Computed values

ilmenite-type magnesium metagermanate [R-3] was studied in r²SCAN, where its volumetric mass density equals 4.96 g/cm^3, its decomposition energy (negative if stable) equals 9 meV atom⁻¹ and its atomisation energy per atom equals 5.16 eV/atom. Measurements on it find a density of 4.97 g/cm³ (ilmenite).

Within PW91, orthorhombic AgGaSSe [I2_12_12_1] is found to have a theoretical energy band gap of 0.6 eV. When AgGaSSe (alloy, I-42d) is measured, the band gap is 2.33 eV (nanostructure, UV-vis absorption edge extrapolation).

trigonal AuAg2Cd [P-3m1] was studied in GGA-PBEsol, where its B0 equals 118 GPa.

Within r²SCAN, monoclinic Li2CrMoS4 [P2/c] is found to have a volumetric mass density of 3.77 g/cm^3, a decomposition energy (negative if stable) of 50 meV atom⁻¹ and an atomisation energy per atom of 4.18 eV/atom.

orthorhombic ordered PdGe0.5Si0.5 [Pmc2_1] was studied in PET-OMAD-S (machine-learned potential), where its Voigt–Reuss–Hill shear modulus equals 52.46 GPa, its Hill Young's modulus EH equals 140.6 GPa, its highest zone-center phonon frequency of the computed cell equals 344.5 cm^-1, its Poisson's ratio (Voigt–Reuss–Hill average) equals 0.340, its aggregate compressional wave velocity VP equals 5.025 km s⁻¹ and its transverse acoustic velocity vT in polycrystalline form equals 2.473 km s⁻¹.

rhombohedral Na3H6VO7 [R3] was studied in GGA-PBE (remark: doubtful), where its hole conductivity effective mass (directional harmonic mean) equals 7.180 m0.

Within r2SCAN+rVV10, orthorhombic SrSbF5 [Pbcm] is found to have a net magnetization of 0.0 μB per atom.

RbTaF6 [P42/mcm] was studied in r²SCAN, where its volumetric mass density equals 4.28 g/cm^3 and its atomisation energy per atom equals 5.26 eV/atom.

tetragonal BaLaFeO4 [I4mm] was studied in r2SCAN+U, where its volumetric mass density equals 6.50 g/cm^3 and its decomposition energy (negative if stable) equals 27 meV atom⁻¹.

Within GGA-PBEsol, TiMo2 [P-3m1] is found to have a directionally averaged resistivity–mean free path product of 6.648 10⁻¹⁶ Ω m², a basal-plane ρλ of 6.628 10⁻¹⁶ Ω m², a ρ0 × λ (∥ c) of 6.687 10⁻¹⁶ Ω m², a Poisson's ratio (Voigt–Reuss–Hill average) of 0.349, an aggregate compressional wave velocity VP of 6.006 km s⁻¹ and a transverse acoustic velocity vT in polycrystalline form of 2.894 km s⁻¹.

monoclinic Mg4Ir4SiC [C2] (no spin) was studied in r²SCAN, where its shear modulus μ equals 49 GPa and its E-modulus equals 130 GPa.

Within r²SCAN, Pb(HCO2)2 [Fmm2] is found to have a V/N of 15 Å3/atom.